First-principles data

Formula & Symmetry & Case & experiment & Method & Remark & Result \\
\hline
2H delafossite CuCrO$_2$ & - & temperature: 300, grain: 100 & CuCrO2 (R-3m): thermal conductivity 5.5 W/(m K) (polycrystal, 300 K) & Boltzmann equation in r2SCAN+U & without scattering by spins & mean lattice thermal conductivity at 300 K by the Boltzmann equation in r2SCAN+U 68.94 W/(m K); lattice thermal conductivity in its worst direction at 300 K by the Boltzmann equation in r2SCAN+U 64.17 W/(m K); ratio of the best direction's lattice thermal conductivity to the worst's at 300 K by the Boltzmann equation in r2SCAN+U 1.22; mean lattice thermal conductivity in grains of 100 nm at 300 K by the Boltzmann equation in r2SCAN+U 28.11 W/(m K) \\
SnO$_2$ & I4/m & - & - & DFT (r2SCAN) & - & elastic constant (C11) 118 GPa; elastic constant (C12) 102 GPa; elastic constant (C13) 70.3 GPa; elastic constant (C33) 310 GPa; elastic constant (C44) 63.2 GPa; elastic constant (C66) 29.3 GPa \\
La$_3$Y$_3$Zn$_3$Mg$_2$Al & Imm2 & - & - & hybrid DFT (HSE06) & - & volume 27 Å³ per atom \\
NaGeO(AsO$_4$) & C2/c & - & - & DFT (r2SCAN) & - & hole mass (at 10° from the normal to the ab plane) 2.3 m_e; hole mass (at 10° from a) 4.2 m_e; hole mass (along b) 13 m_e \\